* NH4BH4 (Pma2): r2SCAN+rVV10 average volume per atom 6.7 Å³ per atom
* monoclinic KAlSe2 (C2/c): PET-OMat-S (machine-learned potential) average volume per atom 31.4 Å³ per atom
* delafossite PdCoO2 (R-3m), +0.75% uniaxial strain along [1-100]: PBEsol average volume per atom 10.1 Å³ per atom
* Li (Im-3m), +2.4% uniaxial strain along [001]: PBEsol average volume per atom 20.2 Å³ per atom; vs experiment: unstrained Li (Im-3m): volume = 21.61 Å³/atom (293 K, diffraction)
* Sr2LaSi (P21/c): r2SCAN average volume per atom 40.8 Å³ per atom
* orthorhombic Zr3CSb (Cmcm): r2SCAN average volume per atom 18.8 Å³ per atom
* Heusler TiFe2Sn (Fm-3m): HSE06 average volume per atom 13.3 Å³ per atom; vs experiment: volume = 14.01 Å³/atom (diffraction)
* tetragonal CaPd3B (P4mm): optPBE-vdW average volume per atom 16.1 Å³ per atom